DFT results

According to r2SCAN meta-GGA, HfCrRuAl in F-43m has a volume of 15.5 Å³ per atom. At the r2SCAN meta-GGA level, LiNpSeS in R3m shows a main component Vzz of the EFG tensor at S of -0.75 ×10²¹ V/m², a S-site field-gradient asymmetry parameter of 0.21, a size of the S NMR quadrupolar coupling CQ of 1.26 MHz and a highest zero-field quadrupole resonance frequency of the S nuclei of 0.635 MHz. At the r2SCAN meta-GGA level, Tl2NiPd3Se6 in P-3m1 shows a magnetic moment per atom of 0.00 μB/atom. According to HSE06, as a correction to r²SCAN, the (101) surface of BaTe3 in P-421m has a surface HSE06 ionization potential of 5.15 eV and a surface EA (HSE06) of 3.63 eV. According to r²SCAN+rVV10, C19H21NO3 in P1 has a hull distance of 167 meV/atom, an atomization energy per atom of 4.92 eV per atom and a D_calc of 1.37 g/cc. At the r²SCAN+U level, tetragonal nickel(II) chromite shows a modulus of rigidity of 63.9 GPa, a Young modulus of 173 GPa, a Poisson's ratio of 0.35, a D_calc of 5.21 g/cc, a bulk modulus of elasticity of 188 GPa and a Ranganathan–Ostoja-Starzewski anisotropy index of 0.73. Experimentally, it has a bulk modulus of 183 GPa (powder, 300 K, synchrotron XRD in helium-loaded diamond-anvil cell). Experimentally, NiCr2O4 (spinel, Fd-3m) has a density of 5.27 g/cm³. According to r2SCAN meta-GGA, Lu2Si2O7 in P43212 (remark: signs depend on the cell's orientation) has a piezoelectric stress coefficient e14 of 0.08 C m⁻². According to PET-OMAD-S (machine-learned potential), NbIrCo in P63/mmc (pressurized to 8 GPa) (remark: without LO-TO splitting) has a highest Γ-point phonon frequency of 269 1/cm. According to r²SCAN + SOC, BaCu2O4 in I41/a (remark: The undoped crystal's own electrons and holes change the coefficient by 10 μV/K or more up to 10¹⁸ per cm³ at 600 K and up to 10²⁰ at 900 K, and the second set's often at heavier doping and lower temperature too. Those values hang on the gap, and on giving electrons and holes the same relaxation time. r2SCAN usually makes a gap too narrow. HSE06 gives these bands a gap of 2.22 eV; The holes are so heavy that they may hop rather than move in bands, which the calculation assumes) has an intrinsic thermopower at 600 K with a scattering rate proportional to the density of states of -299 μV/K and an intrinsic thermopower at 900 K with a scattering rate proportional to the density of states of -322 μV/K. At the r2SCAN meta-GGA level, Ba3(BO3)As in P63/mmc shows a constant-volume specific heat capacity at 298 K of 0.292 kJ/(kg K). According to HSEsol, BaSc2S4O12 in P-1 (keeping the BaSc2Se4O12 lattice) has a calculated bandgap energy of 5.04 eV. At the MACE-MPA-0 (machine-learned potential) level, GdScP2 in R-3m (remark: without LO-TO splitting) shows a highest Γ-point phonon frequency of 309 1/cm. According to r²SCAN+U, LiNi2O4 in Imma has a highest magnetic moment on any atom of 0.95 μ_B, a magnetic polarization J of 0.18 T and an energy advantage of parallel spin alignment over the best alternative arrangement of 3 meV per magnetic atom. At the r²SCAN + SOC level, mobile electrons in LiH3As2O7 in C2/m shows a S at carrier concentration 1e+18 cm⁻³ and T = 900 K of -561 μV/K, a S at carrier concentration 1e+19 cm⁻³ and T = 900 K of -364 μV/K and a S at carrier concentration 1e+20 cm⁻³ and T = 900 K of -179 μV/K. According to r2SCAN meta-GGA, a Gd3ZnO(100) slab in Pm-3m has a surface energy σ of 0.97 J/m2. According to r²SCAN+rVV10, MgHgSn2P4 in I-4 has a vibrational Helmholtz free energy at 50 K of 39 meV/atom, a vibrational Helmholtz free energy at 100 K of 34 meV/atom, a vibrational Helmholtz free energy at 200 K of 16 meV/atom, a vibrational Helmholtz free energy at 298 K of -12 meV/atom, a vibrational Helmholtz free energy at 600 K of -140 meV/atom and a vibrational Helmholtz free energy at 1000 K of -368 meV/atom.